Simulation summary

We ran PBEsol, quasi-harmonic to first order, at constant pressure on Lu₂ThS₄ (lutetium thorium sulfide) in P2/m, no. 10 and found that its heat capacity at constant pressure at 300 K by PBEsol is 163.8 J/(mol K).
When tetragonal titanium(II) hydride (TiH2) (element: H) is calculated with PBEsol, harmonic, the ratio of the lowest phonon gap's upper edge to its lower (1 if there is no gap) by PBEsol is 3.15, the zero-point energy by PBEsol is 171.4 meV per atom, the vibrational entropy at 298 K by PBEsol is 26.4 J/(mol K), the harmonic heat capacity at 298 K by PBEsol is 26.7 J/(mol K), the mean frequency of H's vibrations by PBEsol is 1261 cm⁻¹ and the root-mean-square displacement of H along one axis at 298 K by PBEsol is 0.132 Å. In the lab, it shows a standard entropy of 29.7 J/(mol K) (298.15 K) and a heat capacity of 30.3 J/(mol K) (298.15 K).
When Li3NiMnO5 in C2/m is calculated with harmonic phonons (r²SCAN+U, with PBEsol+U's Born charges), the ratio of the lowest phonon gap's upper edge to its lower (1 if there is no gap) by r2SCAN+U is 1, the zero-point energy by r2SCAN+U is 74.6 meV per atom, the vibrational entropy at 298 K by r2SCAN+U is 143 J/(mol K) and the harmonic heat capacity at 298 K by r2SCAN+U is 182 J/(mol K).
When Cs2PdPt2S4 in Fmmm is calculated with r²SCAN+rVV10, harmonic, at constant volume, the harmonic heat capacity at 298 K by r2SCAN is 207.0 J/(mol K).
We ran PET-OMAD, quasi-harmonic to first order, at constant pressure (on a structure that the potential relaxed and DFT didn't) on NbSiAs in P4/nmm, no. 129 and found that its heat capacity at constant pressure at 300 K by a learned potential is 68.1 J/(mol K).
When SrPd₅P₃ (strontium palladium phosphide) in Cmcm, no. 63 is calculated with a learned potential, quasi-harmonic to first order, at constant pressure, on a structure that the potential relaxed and DFT didn't, the heat capacity at constant pressure at 300 K by a learned potential is 213.3 J/(mol K).
When AlB2-type holmium diboride (HoB2) is calculated with PBEsol, harmonic, at constant volume, the harmonic heat capacity at 298 K by PBEsol is 53.7 J/(mol K).
We ran PET-OMat, harmonic, at constant volume, on a structure that the potential relaxed and DFT didn't on PaUO₄Cl₂ in Cm, no. 8 and found that its harmonic heat capacity at 298 K by a learned potential is 174.4 J/(mol K).
We ran PET-OMAD-S (machine-learned potential) on boron nitride (BN) in F4̄3m, no. 216 (at p = 5 GPa) and found that its mean linear thermal expansion coefficient at 300 K is 1.667 10⁻⁶/K, its mean Grüneisen parameter at 300 K is 0.802, its heat capacity at constant pressure at 300 K is 16.692 J/(mol K) and its entropy at 298.15 K is 7.102 J/(mol K). As measured, BN (P63/mmc) at ambient pressure has a standard entropy of 15 J/(mol K) (298.15 K, evaluated compilation). As measured, BN (c-BN, cubic, F-43m) at ambient pressure has a heat capacity of 15.79 J/(mol K) (298.15 K, adiabatic calorimetry). As measured, BN (cubic, F-43m) at ambient pressure has a linear thermal expansion coefficient of 3.5 10⁻⁶/K.
When TaRuSb in F-43m is calculated with PBEsol, the lowest optical phonon at the zone centre (negative if imaginary) is 163.5 cm⁻¹, the mean linear thermal expansion coefficient at 300 K is 5.656 10⁻⁶/K, the mean Grüneisen parameter at 300 K is 1.624, the heat capacity at constant pressure at 300 K is 70.98 J/(mol K) and the entropy at 298.15 K is 96.72 J/(mol K).
We ran PBEsol, harmonic on Sr₂AlSbO₆ in R3̄, no. 148 (element: Sb) and found that its ratio of the lowest phonon gap's upper edge to its lower (1 if there is no gap) by PBEsol is 1.04, its zero-point energy by PBEsol is 62.4 meV per atom, its vibrational entropy at 298 K by PBEsol is 207 J/(mol K), its mean frequency of Sb's vibrations by PBEsol is 252 cm⁻¹ and its mean force constant of Sb by PBEsol is 605 N/m.
When FeSeS in Pmn21 is calculated with PBEsol, the mean linear thermal expansion coefficient at 300 K is 7.952 10⁻⁶/K, the mean Grüneisen parameter at 300 K is 1.491, the heat capacity at constant pressure at 300 K is 65.01 J/(mol K) and the entropy at 298.15 K is 63.63 J/(mol K).